Simulation summary

Heusler VFe2Si, at 7.5 GPa
functional: GGA-PBEsol
volume: 10.5 Å³/atom
experiment: VFe2Si (Fm-3m) at ambient pressure: volume = 11.15 Å³/atom (diffraction)

SC16 GaAs
functional: r²SCAN
absorption of a small sphere in water (400 to 700 nm): 5.0 μm²/μm³
absorption of a small sphere in water (700 to 1350 nm): 0.99 μm²/μm³

Pm-3m ScPd3(100) on Ima2 Ba2In2O5(100)
functional: r2SCAN+rVV10
remark: this method failed a lab check: work of separation
work of separation: 2.74 J/m²

rhombohedral Ti2O3(0001) deposited on hexagonal MoSe2(0001)
functional: r2SCAN+rVV10
shortest distance across: 2.51 Å

LuCuSn [#186]
functional: r2SCAN + spin-orbit coupling
remark: The undoped crystal's own electrons and holes change the coefficient by 10 μV/K or more up to 10²¹ per cm³ at 300 K, up to 10²¹ at 600 K and up to 10²¹ at 900 K, and the second set's often at heavier doping and lower temperature too. Those values, of which some even have their sign reversed, hang on the overlap, and on giving electrons and holes the same relaxation time. r2SCAN can close a real gap. HSE06 gives these bands no gap
undoped Seebeck coefficient with scattering by density of states (300 K): 2 μV/K
undoped Seebeck coefficient with scattering by density of states (600 K): 1 μV/K
undoped Seebeck coefficient with scattering by density of states (900 K): -1 μV/K

Ba3CaIrO6 [#167]
functional: r²SCAN
electron density of states mass: 4.1 m_e
effective density of conduction states at 300 K: 2.1e+20 per cm³
distance to the next conduction band of its spin: 0.00 eV
distance to the conduction bottom of the other spin: 2.33 eV
hole mass: 3.7 m_e
hole density of states mass: 4.3 m_e

Y8Cu2S [#12]
functional: r²SCAN
field gradient Vzz (Cu): 4.23 ×10²¹ V/m²
field gradient's asymmetry (Cu): 0.81
quadrupole coupling size (Cu): 22.5 MHz
highest NQR line (Cu): 12.4 MHz
field gradient Vzz (S): 0.98 ×10²¹ V/m²
field gradient's asymmetry (S): 0.09

AgScTe2O8 [Cmmm], at 300 K
functional: r²SCAN
cubic forces at classical thermal displacements percent of harmonic: 16
four phonon percent of heat carrying phonons scattering: 8
tunnelling percent of conductivity: 6

CaGeO3 wollastonite [P-1], (010) surface, ending in Ge over CaO, from the bulk band edges
functional: r²SCAN
surface electron affinity: 1.89 eV

Ag2Nb4O7(SeO3)4 [#2]
functional: r²SCAN
nearest neighbours (Se–O): 1.67 Å
nearest neighbours (Nb–O): 1.80 Å
nearest neighbours (Ag–O): 2.37 Å

quartz-type GeO2, Y_Ge defect
functional: HSE06
remark: Y_Ge can rearrange into a lower defect
net spin moment (charge 0): 1 μB
net spin moment (charge -1): 0 μB

Pt2In3 [#164], Ga_Pt defect, 1 in 12
functional: HSE06
remark: doubtful: it includes the strain energy of another functional's geometry
substitution energy: 2.16 eV

Ca2MgPd3Ge4 [#115]
functional: r²SCAN
volume: 19.4 Å³/atom

SrMn2F6 [#12]
functional: r2SCAN+U
net magnetic moment: 0.00 μB/atom

Ti2Ga2Al [#83]
functional: r²SCAN
volume: 15.5 Å³/atom

HfZr2Se6 [#164]
functional: r2SCAN+rVV10
quadrupole coupling size (Zr): 9.98 MHz
highest NQR line (Zr): 2.99 MHz